Computed values

[r²SCAN + SOC] rubidium vanadium bromide (RbVBr3) (P-3c1, No. 165): magnetocrystalline anisotropy K = -0.095 MJ/m³, magnetic anisotropy energy (MAE) = -0.088 meV per magnetic atom
[r²SCAN + SOC] vanadium iron germanide (VFe4Ge) (C2/m, No. 12): magnetocrystalline anisotropy K = 0.63 MJ/m³, magnetic anisotropy energy (MAE) = 0.058 meV per magnetic atom, μ₀H_a = 1.2 T, magnetic hardness parameter = 0.68, upper bound on (BH)_max = 338 kJ/m³, spin magnetization μ₀M = 1.30 T
[r²SCAN + SOC] yttrium manganese gallium carbide (Y2MnGaC) (P4/mmm, No. 123): magnetocrystalline anisotropy K = -0.32 MJ/m³, magnetic anisotropy energy (MAE) = -0.19 meV per magnetic atom
[r²SCAN + SOC] tungsten iron boride (WFeB2) (Amm2, No. 38): magnetocrystalline anisotropy K = 6.77 MJ/m³, magnetic anisotropy energy (MAE) = 1.6 meV per magnetic atom, μ₀H_a = 25 T, magnetic hardness parameter = 4.22, upper bound on (BH)_max = 95 kJ/m³, spin magnetization μ₀M = 0.69 T
[r²SCAN + SOC] B4Cr3Si (Pmmm, No. 47): magnetocrystalline anisotropy K = 0.048 MJ/m³, magnetic anisotropy energy (MAE) = 0.020 meV per magnetic atom
[r²SCAN + SOC] rubidium vanadium arsenide (Rb2VAs2) (Ibam, No. 72): magnetocrystalline anisotropy K = 0.43 MJ/m³, magnetic anisotropy energy (MAE) = 0.43 meV per magnetic atom
[r²SCAN + SOC] allabogdanite (Fe2P) (Pnma): magnetocrystalline anisotropy K = 0.80 MJ/m³, magnetic hardness parameter = 0.94, upper bound on (BH)_max = 229 kJ/m³, spin magnetization μ₀M = 1.07 T; vs measured: Fe2P (hexagonal Fe2P type, P-62m): saturation moment per atom 0.9567 μB (magnetisation); Fe2P (hexagonal, P-62m): magnetic anisotropy constant 2.3 MJ/m³ (4.2 K)
[r²SCAN + SOC] TaFeRhAl intermetallic (F-43m, No. 216): magnetocrystalline anisotropy K = -0.96 MJ/m³, magnetic anisotropy energy (MAE) = -0.34 meV per magnetic atom
[r²SCAN + SOC] Fe6Ge2Si (P-62m): magnetocrystalline anisotropy K = -0.53 MJ/m³, magnetic anisotropy energy (MAE) = -0.061 meV per magnetic atom, spin magnetization μ₀M = 1.41 T
[r²SCAN + SOC] vanadium tin carbide (V2SnC) (R-3m, No. 166): magnetocrystalline anisotropy K = 0.49 MJ/m³, magnetic anisotropy energy (MAE) = 0.084 meV per magnetic atom
[r²SCAN + SOC] stannite-type Cu2GeMnTe4: magnetocrystalline anisotropy K = 0.12 MJ/m³, magnetic anisotropy energy (MAE) = 0.17 meV per magnetic atom
[r²SCAN + SOC] Mn4CoAuN2 (P-6m2): magnetocrystalline anisotropy K = 1.73 MJ/m³, magnetic anisotropy energy (MAE) = 0.20 meV per magnetic atom